Laboratory data

formula	volume of the unit cell (experimental) [Å³]
BaGd2NiO5 (Immm, Z = 2, diffraction)	253.3
AgH3C5O3 (P21/c, 48 atoms per cell, 293 K, diffraction)	521.6
TaC (Fm-3m, Z = 4, diffraction)	88.36
Ba3FeRu2O9 (6H perovskite, P63/mmc, 30 atoms per cell)	399.2
SmVO4 (zircon, I41/amd, Z = 4)	337.6
Cd10(AsO4)6Cl2 (apatite, P63/m, 42 atoms per cell)	568.3
Ta3O8 (Pmma, 44 atoms per cell, diffraction)	572.7
SrPt2Si2 (P4/nmm, 10 atoms per cell, single crystal, 293 K, single-crystal X-ray diffraction)	182.4
SrCo3P4O14 (P21/c, 44 atoms per cell, 293 K, diffraction)	507
ThTl3 (L1_2, Pm-3m, Z = 1)	107.2
H6C4N4O (P21/c, 60 atoms per cell, 123 K, diffraction)	575.7
Co3Th7 (D10_2, P63mc, Z = 2)	519.2
CdB4O7 (Pbca, Z = 8, diffraction)	1013
CsCaCl3 (cubic perovskite, Pm-3m, Z = 1, 260 K, neutron powder diffraction)	157.4
C9H7FeO4 (P-1, 42 atoms per cell, 150 K, diffraction)	426.5
V3Ge (A15, Pm-3n, 8 atoms per cell)	109.2
H2SO4(H2O)4 (P-421c, 38 atoms per cell)	355.6
Ba (bcc, Im-3m, 2 atoms per cell, 298 K)	126.5
TmS (Fm-3m, Z = 4)	159
RbHo2Cu3S5 (Cmcm, Z = 4, 153 K, diffraction)	900.7
Ca (bcc, Im-3m, 2 atoms per cell, 773 K)	89.55
Ba2LuIrO6 (Fm-3m, Z = 4, 4 K, neutron powder diffraction)	568.5
Nb4N5 (I4/m, 18 atoms per cell, diffraction)	203
Cu2ZnGeS4 (I-4, 16 atoms per cell, 295 K, neutron powder Rietveld refinement)	300.1
ZrTl2PbS4 (C2/c, 32 atoms per cell, 296 K, diffraction)	809.9
HoV6Sn6 (P6/mmm, Z = 1, single crystal, 295 K, single-crystal X-ray diffraction)	241.8
VO (B1, Fm-3m, 8 atoms per cell)	69.93
CuMgAs (C38, P4/nmm, Z = 2)	97.27
VPbO3 (P4mm, Z = 1, 293 K, diffraction)	67.44
Sc3FeC4 (Immm, Z = 2, 293 K, diffraction)	178.6
Cu2CdSnTe4 (tetragonal, I-42m, Z = 2)	470.8
ScCl3 (BiI3 type, R-3, hexagonal axes, 24 atoms per cell)	627.5